Experimental results

Experiments find that SrV3O7 (Pmmn, 22 atoms per cell, 100 K, diffraction) has a volume of the conventional unit cell of 294 Å³.
Experiment gives MgH2 (rutile, P42/mnm, 6 atoms per cell, powder, synchrotron XRD) a volume of the conventional unit cell of 62 Å³.
Experiment gives NaEuP2H4CO7 (P21/c, Z = 4, 100 K, diffraction) a volume of the conventional unit cell of 668 Å³.
Experiments find that Ti3Rh5 (Pbam, Z = 2, diffraction) has a volume of the conventional unit cell of 228 Å³.
Experiment gives LaAuPb (CaIn2 type, P63/mmc, 6 atoms per cell, X-ray powder diffraction) a volume of the conventional unit cell of 158 Å³.
Experiment gives KC6O9N8H3 (P-1, 54 atoms per cell, 293 K, diffraction) a volume of the conventional unit cell of 639 Å³.
Experiment gives Ca7Au3 (Pbca, 80 atoms per cell, diffraction) a volume of the conventional unit cell of 2490 Å³.
Experiment gives KB(CN)4 (tetragonal, I41/a, Z = 4) a volume of the conventional unit cell of 692 Å³.